Simulation summary

calcium indium bromide (CaInBr₆) [Fm3̄m, cubic]
functional: LDA
bulk modulus: 28 GPa

barium lanthanum titanium oxide (BaLa₃Ti₄O₁₂) [P1, triclinic]
functional: r2SCAN+U
bulk modulus: 165 GPa

Zn₂GeSi₂O₈ [C2/m, monoclinic]
functional: SevenNet-l3i5 (machine-learned potential)
bulk modulus: 77 GPa

ordered AgNiAs₀.₅P₀.₅ [P4mm, tetragonal]
functional: PET-OMat-S (machine-learned potential)
bulk modulus: 93 GPa

NiPd₃Zn₁₂ intermetallic [P4/mmm, tetragonal]
functional: r²SCAN
bulk modulus: 132 GPa

Rb₂NaSbO₄ [I4̄, tetragonal], at the lattice parameters of K₂NaSbO₄
functional: GGA-PBEsol
bulk modulus: 43 GPa

CdSbO₂I [P2₁/m, monoclinic]
functional: AM05
bulk modulus: 61 GPa

cubic double perovskite Ba₂ZnReO₆
functional: r²SCAN
bulk modulus: 145 GPa

LiBa₄MnW₂O₁₂ [P3m1, trigonal]
functional: r2SCAN+U
bulk modulus: 94 GPa

vanadium tungsten niobium silicide (VW₂NbSi₄) [Pmm2, orthorhombic]
functional: PET-OMat-S (machine-learned potential)
remark: doubtful: it relaxed to a cell whose proportions differ from the given one's by over 8%
bulk modulus: 183 GPa

MnRhPd6 [C2/m]
functional: r²SCAN
bulk modulus: 177 GPa

Ti₂Zn₃Al₃ intermetallic [Pmmm, orthorhombic]
functional: r²SCAN
bulk modulus: 116 GPa

niobium tungsten germanide (Nb₂WGe₆) [C222, orthorhombic]
functional: r²SCAN
bulk modulus: 165 GPa

Ta5Ga [Cmmm]
functional: r²SCAN
bulk modulus: 194 GPa

Rb₃In(IO₃)₆ [P1̄, triclinic]
functional: r²SCAN
bulk modulus: 29 GPa

Sc₂MgNb intermetallic [Cmmm, orthorhombic]
functional: r²SCAN
bulk modulus: 65 GPa

Fe5Ga [Cmmm]
functional: r²SCAN
bulk modulus: 152 GPa

yttrium indium sulfide (Y₄InS₃) [I4/mmm, tetragonal]
functional: HSEsol
bulk modulus: 85 GPa

C6H12N4OS [P-1]
functional: r2SCAN+rVV10
bulk modulus: 17 GPa

MgTiCo2 [P4/mmm]
functional: r²SCAN
bulk modulus: 106 GPa

calcium nitride (Ca₂N) [R3̄m, rhombohedral]
functional: HSEsol
bulk modulus: 38 GPa
expt.: bulk modulus = 45 GPa (synchrotron powder XRD in a diamond-anvil cell at room temperature)

CrPd₉Au₂ intermetallic [P4/mmm, tetragonal]
functional: r²SCAN
bulk modulus: 174 GPa

ordered Sc₀.₆In₀.₄N [Immm, orthorhombic]
functional: GGA-PBEsol
bulk modulus: 197 GPa

TaMoAuPt intermetallic [Pmmm, orthorhombic]
functional: rev-vdW-DF2
bulk modulus: 243 GPa

cerium cobalt silicide (CeCoSi) [P4/nmm, tetragonal]
functional: r²SCAN
bulk modulus: 72 GPa

SiAsS [P1̄, triclinic]
functional: r2SCAN+rVV10
bulk modulus: 24 GPa

AgPtRhO4 [P2/m]
functional: r²SCAN
bulk modulus: 104 GPa

C₄H₁₂Cu₃Mo₂N₂O₁₀ [P1̄, triclinic]
functional: r2SCAN+U+rVV10
bulk modulus: 54 GPa

Sr8Fe8O23 [I4/mmm]
functional: r2SCAN+U
bulk modulus: 157 GPa

indium tantalum sulfide (In₂Ta₃S₆) [R32, rhombohedral]
functional: r²SCAN
bulk modulus: 33 GPa

Ni₃In₂Ag intermetallic [P6/mmm, hexagonal]
functional: GGA-PBEsol
bulk modulus: 119 GPa

bismuth titanium tantalum oxide (BiTi₂TaO₈) [C2/m, monoclinic]
functional: r²SCAN
bulk modulus: 102 GPa